Simulation summary

monoclinic Ba2BiPaS6 in C2/m | r2SCAN+rVV10 | atomic volume: 28.2 A^3/atom
hexagonal YAlO3 (yttrium orthoaluminate) in P63cm, spin-paired calculation | r2SCAN+rVV10 | atomic volume: 11.6 A^3/atom; vs experiment: YAlO3 (P63/mmc): volume 12.34 Å³/atom (diffraction)
stannite-type copper manganese tin selenide, biaxial ε∥ = +2%, (001) plane | PBEsol | atomic volume: 23.1 A^3/atom
Mo3Ru4Al in Cmmm | PBEsol | atomic volume: 14.0 A^3/atom
orthorhombic V2RhPd3 in Pmm2 | r2SCAN | atomic volume: 14.2 A^3/atom
tetragonal Nb4CuAg in P4mm | vdW-DF3-opt1 | atomic volume: 16.6 A^3/atom
chalcopyrite AgInS2 in I-42d | revTPSS | atomic volume: 24.7 A^3/atom; vs experiment: volume 24.16 Å³/atom (diffraction)
rhombohedral ordered InAs0.8Sb0.2 in R3m | HSE06 | atomic volume: 29.8 A^3/atom
orthorhombic C2H9B7Sb2 in Pna21 | r2SCAN+rVV10 | atomic volume: 10.9 A^3/atom; vs experiment: volume 11.20 Å³/atom (150 K, diffraction)
Cd2Ge2AsP3 in C2 | r2SCAN | atomic volume: 23.1 A^3/atom
trigonal SrWF6 in P312 | LDA | atomic volume: 15.7 A^3/atom
Ga7N2P2Sb3 in R3m | r2SCAN | atomic volume: 21.1 A^3/atom